Measured properties

| formula | conventional cell volume, experimental |
|---|---|
| Tb2Mn3Cu9P7 (P-6, 21 atoms per cell, 173 K, diffraction) | 302.3 Å³, or 14.40 Å³ per atom |
| H9C6BrN4O (P-1, Z = 2, 223 K, diffraction) | 461.5 Å³, or 10.99 Å³ per atom |
| Nb5Si3 (I4/mcm, Z = 4, diffraction) | 509 Å³, or 15.91 Å³ per atom |
| Na3Ca2BiO6 (Fddd, Z = 8, 294 K, diffraction) | 1287 Å³, or 13.41 Å³ per atom |
| KAlGe (anti-PbFCl type, tetragonal, P4/nmm, Z = 2, single crystal, 296 K, single-crystal synchrotron XRD) | 152.8 Å³, or 25.46 Å³ per atom |
| Pr(FeSb3)4 (Im-3, 34 atoms per cell, polycrystal, powder X-ray diffraction) | 763.1 Å³, or 22.44 Å³ per atom |
| Ba2YCu3O7 (Pmmm, Z = 1, diffraction) | 172.7 Å³, or 13.28 Å³ per atom |
| CdAl2Te4 (defect chalcopyrite (uncertain), I-4, Z = 2, 298 K) | 441.2 Å³, or 31.51 Å³ per atom |
| DyMg2 (P63/mmc, 12 atoms per cell, diffraction) | 306.3 Å³, or 25.53 Å³ per atom |
| PrNiO3 (Pnma, Z = 4, diffraction) | 221.8 Å³, or 11.09 Å³ per atom |
| ThC (B1, Fm-3m, Z = 4) | 150.7 Å³, or 18.84 Å³ per atom |
| PtCu3 (cubic, Pm-3m, Z = 1) | 51.35 Å³, or 12.84 Å³ per atom |
| RbC8 (Fddd, 72 atoms per cell, X-ray diffraction) | 944.4 Å³, or 13.12 Å³ per atom |
| AgO (C2/c, Z = 8, diffraction) | 213.3 Å³, or 13.33 Å³ per atom |
| Eu3Ga2P4 (C2/c, Z = 4, 90 K, diffraction) | 864.1 Å³, or 24.00 Å³ per atom |
| LaB6 (cubic hexaboride, Pm-3m, Z = 1, 200 K, neutron powder diffraction) | 71.69 Å³, or 10.24 Å³ per atom |
| Ba2Bi3 (Immm, Z = 2, 293 K, diffraction) | 384.3 Å³, or 38.43 Å³ per atom |
| ZnIn2S4 (spinel, Fd-3m, Z = 8, prepared at 40 kbar and 670 K, quenched) | 1188 Å³, or 21.21 Å³ per atom |
| NiAs2 (Pnnm, 6 atoms per cell, diffraction) | 97.76 Å³, or 16.29 Å³ per atom |
| Li2TiSiO5 (P4/nmm, 18 atoms per cell, X-ray powder diffraction) | 182.4 Å³, or 10.13 Å³ per atom |